Calculated properties

We ran PET-OMat-S (machine-learned potential) on MnFeAu4Pd3 (P1) and found that its average volume per atom is 16.1 A^3/atom.
When tungsten diselenide (R3m) is calculated with HSE06+D3, the average volume per atom is 19.0 A^3/atom. In experiments on WSe2 (P63/mmc), the volume is 20.26 Å³/atom (diffraction).
We ran hybrid DFT (HSE06) on Sc2Ru3Pt (R-3m) and found that its average volume per atom is 16.3 A^3/atom.
We ran DFT (r2SCAN) on Ta5Nb5Ru2 (P2/c) (2 + 2 superlattice) and found that its average volume per atom is 17.2 A^3/atom.